Computed values

## r-boron nitride, freestanding sheet, 4 layers
DFT (LDA) results
cleaving energy: 0.17 J/m^2

## Na3As-type lithium phosphide, -2% biaxial strain in the (0001) plane
DFT-PBEsol results
softest optical mode frequency at q = 0 (negative if unstable): 132.7 cm⁻¹

## intermetallic LaZn5 (P6/mmm, #191)
PBEsol+D3(BJ) results
mean atomic volume: 16.6 Å³ per atom
measured: volume = 18.36 Å³/atom (296 K, diffraction)

## zirconium(IV) nitride (Zr3N4) (Pnma, #62)
G0W0 from r2SCAN results
smallest vertical quasi-particle gap at the G₀W₀ level with an r²SCAN reference: 1.95 eV
offset of the smallest direct gap above the band gap in G0W0 starting from r2SCAN: 0.02 eV
measured: Zr3N4 (cubic Th3P4 type, I-43d): band gap = 1.6 eV (direct; spectroscopy combined with theory, soft X-ray spectroscopy)

## thallium palladium fluoride (TlPdF3) (Fd-3m, #227)
DFT-r2SCAN results
calculated Eg^dir: 0.46 eV

## NaAgSe (P4/nmm)
HSEsol results
magnetic moment per atom: 0.00 μB per atom

## NaCl-type lithium hydride, at 5 GPa
DFT (LDA) results
calculated bandgap: 2.42 eV

## α-lithium aluminate
DFT-PBEsol results
bulk elastic modulus: 148 GPa

## thallium arsenide (TlAs) (P2_1/c, #14)
r2SCAN+rVV10 results
calculated density: 8.33 g/cm3
E_hull (compound itself excluded from the hull): 26 meV/atom
cohesion energy: 2.70 eV per atom
total density of states (TDOS) at EF: 0.03 per eV per atom

## fergusonite YNbO4 (C2/c), (110) surface, 9.6 Å film
HSE06@PBE results
valence band maximum below the vacuum level: 6.60 eV

## intermetallic IrCu (P4/mmm, #123)
DFT-r2SCAN results
softest optical mode frequency at q = 0 (negative if unstable): 169.9 cm⁻¹
ρab (phonon-limited, 300 K): 14.88 micro-ohm cm
phonon resistivity ρph parallel to c at T = 300 K: 19.84 micro-ohm cm
electron-phonon coupling strength λ: 0.694
mean free path le of conduction electrons at 300 K: 3.318 nm

## zirconium monosulfide (ZrS) (P4/nmm, #129)
DFT-r2SCAN results
calculated density: 5.68 g/cm3
E_hull (compound itself excluded from the hull): 197 meV/atom
cohesion energy: 5.99 eV per atom
total density of states (TDOS) at EF: 0.67 per eV per atom